DFT results

## CsPtAtO6 (space group P312)
r2SCAN results
per-atom electron population of the occupied O(2p) states: 4.8
occupied O 2p band center relative to the valence band maximum: -2.83 eV

## cubic LiBr(110)/cubic GaN(110) heterojunction
r²SCAN+rVV10 with HSE06 band edges results
valence band offset (LiBr relative to GaN): -1.09 eV
conduction band offset (LiBr relative to GaN): 2.03 eV

## BiSF (space group Pnma)
LDA results
remark: doubtful: it includes the strain energy of another functional's geometry
formation energy: -1.43 eV atom⁻¹

## AlO(OH) (space group Pmn21)
vdW-DF3-opt2 results
calculated E_gap: 5.94 eV

## Se0.92Sb0.08 glass
r²SCAN+rVV10 results
remark: a learned potential made the glass; its conductivities tend to be high
k_min(300 K) in the Cahill-Pohl model: 0.22 W/(m K)
high-T Cahill-Watson-Pohl minimum thermal conductivity: 0.22 W/(m K)
P-wave velocity V_P: 1.95 km/s
transverse acoustic velocity: 1.03 km/s

## Si0.58Mg0.42Ox glass
r²SCAN+rVV10 results
remark: a learned potential made the glass
density: 2.69 g/cm³

## AlB2-type chromium diboride (space group P6/mmm)
HSE12s results
N(E) within ~0.4 eV of E_F: 0.174 states/eV per atom
spin polarization near the Fermi level: 1.38 %
largest on-site spin moment: 2.670 μB
experiment: ordered moment = 0.5 μB (for Cr, in a cycloidal order, by neutron scattering, on a very thin sample)

## LaInO3 (space group Imma), electrons
HSE06 with spin–orbit coupling results
maximum power factor per unit relaxation time (PF/τ) at room temperature: 2.8 ×10¹⁰ W/(m K² s)
maximum power factor per unit relaxation time (PF/τ) at 600 K: 7.7 ×10¹⁰ W/(m K² s)
maximum power factor per unit relaxation time (PF/τ) at 900 K: 14 ×10¹⁰ W/(m K² s)

## Cu2MgRh4S8 (space group R-3m)
r2SCAN results
dimensionless Fröhlich coupling strength for electrons: 0.406
electron-polaron binding energy E_b: 7.5 meV
electron-polaron mass m_pol: 0.62 m_e
average ħω_LO: 18 meV

## Ti3Si5C8 (space group P3m1)
MGGAC results
remark: doubtful
directionally averaged hole effective mass (harmonic mean): 1.157 m_e

## ZrNi2Si2 (zirconium nickel silicide) (space group P4/nmm), (100) surface, 3.8 Å film
r2SCAN results
work function Φ: 4.47 eV

## pyrite-type CuS2(100) contact to chalcopyrite ZnSnSb2(100)
r²SCAN+rVV10 with HSE06 band edges results
remark: this method failed a lab check: a barrier's change between two metals on one substrate
barrier height Φ_Bn: 0.36 eV
barrier height Φ_Bp: 0.00 eV

## CuTa2O6 (copper(II) tantalate) (space group P4_2/mnm)
r2SCAN results
max. atomic moment: 0.72 μB
μ_0M_s: 0.00 T
ferromagnetic stabilization energy relative to the lowest competing magnetic order: -16 meV per magnetic atom

## YPSe3S (space group P-1), N on Se's site, site 2i at 0.12 0.53 0.77
r²SCAN+rVV10 with HSE06 band edges results
ZPL (e⁻ capture at q = 0): 1.35 eV
reorganisation energy λ for electron capture by a centre of charge 0: 0.48 eV
average vibrational quantum for electron capture by a centre of charge 0: 33 meV
lower bound on the Huang–Rhys factor S for electron capture in charge state 0: 14.4
classical nonradiative multiphonon (NMP) barrier for electron capture in charge state 0: 0.39 eV
peak photon energy emitted if electron capture by the 0 charge state is radiative: 0.87 eV

## L12 TiPd3 (space group Pm-3m)
HSE06 results
remark: doubtful: the average over energy may be far from the value at the Fermi level itself, and can even change the other way
N(E) within ~0.4 eV of E_F: 0.543 states/eV per atom

## intermetallic Zr2Co3Ni (space group R-3m)
HSE06 results
mean atomic volume: 13.3 A^3/atom